compound & symmetry & case & theory & remark & result & experiment \\
\hline
tetragonal Ca$_2$Au$_7$In & P$\bar{4}$m2, no. 115 & - & r²SCAN & - & ε$_2$^inter(3 eV) 7.0; ε$_2$^inter(5 eV) 5.4 & - \\
tetradymite-type Sb$_2$SeTe$_2$ & - & chlorine at the tellurium position, 1 out of 14 & HSE06+D3(BJ) & - & computed largest energy gap near the Fermi level 0.411 eV; computed energy gap between occupied and unoccupied states 0.000 eV & undoped Sb2SeTe2 (R-3m): band gap = 0.34 eV (296 K, optical transmission) \\
rhombohedral ordered In$_{0.75}$Ga$_{0.25}$Se$_{0.5}$S$_{0.5}$ & R3m, no. 160 & pressurized to 4.5 GPa & r²SCAN+D3(BJ) & without LO-TO splitting & top zone-centre optical mode 315 cm⁻¹ & - \\
orthorhombic TiV$_5$ (100) surface & Cmmm, no. 65 & 6.4 Å thin film & HSEsol & - & electronic density of states near the Fermi level (within about 0.2 eV) 1.005 states/eV per atom & - \\